First-principles data

DFT (r2SCAN) run on MgYAu2Cd2 in P-3m1 finished: lattice constant a = 4.726 Å, lattice constant c = 6.564 Å, density = 9.575 g/cm³, mean distance to the nearest neighbour = 2.867 Å, shortest distance from Cd to its first shell of neighbours = 2.740 Å, longest distance from Cd to its first shell of neighbours = 3.524 Å
hybrid DFT (HSE06) run on ZnCN2 in I-42d, at 4 GPa finished: lattice constant a = 8.583 Å, lattice constant c = 5.460 Å, density = 3.481 g/cm³, mean distance to the nearest neighbour = 1.402 Å, shortest distance from Zn to its first shell of neighbours = 1.960 Å, longest distance from Zn to its first shell of neighbours = 2.015 Å [lab value: ZnCN2 (I-42d) at ambient pressure: a = 8.805, c = 5.433 Å (293 K, diffraction)]